Calculated properties

Crystal	Space group	System	Functional	Remark	Result	lab value
Rb3LaBr6	R-3, #148	-	DSH	-	calculated smallest direct gap 7.828 eV	-
Sc2S2Te	Immm, #71	+3% biaxial strain in the (100) plane	M08-HX	-	calculated bandgap 3.8 eV	-
Sr3Fe2O5	Immm	(001) surface, ending in O over Sr, from the bulk band edges	r2SCAN+U	-	surface IP 2.9 eV	-
C12H8CdN2O3S2	P-1	-	r2SCAN+rVV10	-	V/N 11 Å³/atom	-
Na4FeO3	Cc, #9	-	r2SCAN+U and HSE06	signs depend on the cell's orientation	e31 component of the piezoelectric stress tensor 0.00 C/m²; e32 component of the piezoelectric stress tensor 0.10 C/m²; e33 component of the piezoelectric stress tensor 0.19 C/m²; e35 component of the piezoelectric stress tensor -0.15 C/m²	-
InMoO4F	C2/m	electrons	r2SCAN with spin–orbit coupling	-	S at carrier concentration 1e+18 cm⁻³ and T = 300 K -690 uV/K; S at carrier concentration 1e+19 cm⁻³ and T = 300 K -492 uV/K; S at carrier concentration 1e+20 cm⁻³ and T = 300 K -295 uV/K; S at carrier concentration 1e+21 cm⁻³ and T = 300 K -111 uV/K	-
BaY2O4	Pnma	electrons	HSE06 with spin–orbit coupling	-	S at carrier concentration 1e+18 cm⁻³ and T = 900 K -594 uV/K; S at carrier concentration 1e+19 cm⁻³ and T = 900 K -397 uV/K; S at carrier concentration 1e+20 cm⁻³ and T = 900 K -207 uV/K; S at carrier concentration 1e+21 cm⁻³ and T = 900 K -60 uV/K	-
Sr16Y8Ta7SbO48	I4/m, #87	-	r²SCAN	-	density 6.27 g/cm3; E_hull (compound itself excluded from the hull) 15 meV/atom; atomisation energy per atom 6.57 eV atom⁻¹	-
amorphous ZrO2-TiO2 (34 mol% TiO2, balance ZrO2)	-	-	r2SCAN+rVV10	a learned potential made the glass	mean Born charge of O -2.59 e; mean Born charge of Ti 4.97 e; mean Born charge of Zr 5.31 e	-
AlBiSe	P21/m	sheet, 1 layer	r2SCAN+D3(BJ)	-	surface electron affinity (EA) 3.0 eV	-
ScZrPt2	Amm2	-	r²SCAN	-	resistivity × MFP, worst axis 17.4 ×10⁻¹⁶ Ω m²	-
Sc4MgPt5	P4/mmm	-	r²SCAN	-	resistivity × MFP, worst axis 11.0 ×10⁻¹⁶ Ω m²	-
Fe3Pd8 (151)	Cmmm, #65	-	r²SCAN	-	γ_surf 1.8 J m⁻²	-
Ca3Co8B6	Fmmm, #69	-	r²SCAN	-	CIELAB lightness L* 75; CIELAB red-green coordinate a* 1; yellowness (b*) 5; C*_ab 5	-
Cmc21 WP2(010) on P4/mmm TiAl(101), fit 2	-	-	r2SCAN+rVV10	-	separation work 2.84 J m⁻²; minimum distance across the interface d_min 2.32 Å; ΔΦ (WP2 relative to TiAl) 0.635 eV	-
ErCu4Hg	F-43m	-	r²SCAN	not an altermagnet	transport spin polarization for the optimal current direction 0.00 %; maximal altermagnetic spin-splitting energy 0.00 eV; average AM spin splitting 0.000 eV	-
Mo4AlSn	I422	-	MS1	-	V/N 17 Å³/atom	-
ScCuZn2	Fm-3m, #225	-	optB88-vdW	-	calculated bandgap 0.0 eV	-
CaYAg2	P4/mmm, #123	-	r²SCAN	-	resistivity × MFP, worst axis 13.3 ×10⁻¹⁶ Ω m²	-
MoRuGe4	P21/m, #11	-	PET-OMAD-S (machine-learned potential)	-	G_VRH 69.05 GPa; Young's modulus (Voigt–Reuss–Hill average) 180.9 GPa; ν_VRH 0.310; longitudinal sound velocity v_l (polycrystalline) 5.334 km/s; speed of sound (shear waves, polycrystal) 2.801 km/s; Debye temperature (elastic) 375.4 K	-
Sr3SeF3	R-3, #148	Va(Se)^{0} defect, Se-rich	r²SCAN	-	formation energy E_f 5.0 eV	-
SrLaMnO4	I4mm, #107	-	r2SCAN+U	-	formation energy per atom -3.0 eV atom⁻¹	-
Re2O7	P212121, #19	-	PET-MAD (a learned potential that was trained on r2SCAN), at its own relaxed structure and not DFT's	-	formation energy per atom -1.6 eV atom⁻¹	formation enthalpy = -1240 kJ/mol
CsNbB2O6	Pmn21, #31	F(O) defect, site 2a at 0 0.94 0.39, in the growth that favours it most	r2SCAN with HSE06 band edges	further charges may be stable; Its formation energy is below zero at every Fermi level, so either the crystal takes up this defect in bulk, or a competing phase that would limit it isn't listed	midgap formation energy -1.42 eV	-
LiUNbO6	P21/c	at 300 K	r²SCAN	-	lattice thermal conductivity κ_L 3.4 W/m·K; isotopically pure κ_ph 3.4 W/m·K; lattice contribution to the thermal conductivity with 100 nm grains 2.6 W/m·K; phonon thermal diffusivity D_ph 1.4 mm²/s; isochoric heat capacity per unit volume 2.35 MJ/(m³ K); heat-capacity-weighted mean anharmonic linewidth relative to frequency (%) 3.6	-
Sr2AgAl	Fm-3m, #225	-	MACE-MPA-0 (machine-learned potential)	-	frequency of the lowest Γ-point optical mode (negative values denote imaginary frequencies) 41.36 cm-1	-
CeCuSe2	P21/c, #14	-	r²SCAN	-	C46 -3.0 GPa	-
ordered Sc0.5Al0.5N	Pmc21, #26	Mg(Al) defect, in the growth that favours it most	r2SCAN with HSE06 band edges	-	energy of formation for net charge +2 with the electron chemical potential at the VBM 0.87 eV; energy of formation for net charge -1 with the electron chemical potential at the VBM 2.26 eV	-
Gd2Sc2Tl2O	I4/mmm, #139	-	r²SCAN	-	unsigned quadrupole coupling constant (QCC) of O 1.03 MHz; highest-frequency O NQR line 0.309 MHz	-
As2S3	P21/m	-	HSE06+D3(BJ)	-	electron band mass 0.16 mₑ	-
MnPbO3	R-3	-	r²SCAN	without LO-TO splitting	highest Γ-point phonon frequency 693 cm-1	-
La4PtTeSe2	P2/m, #10	-	r2SCAN+rVV10	-	400–700 nm absorption cross section per volume of a sphere in water in the small-particle limit 13 μm²/μm³; 700–1350 nm absorption cross section per volume of a sphere in water in the small-particle limit 15 μm²/μm³	-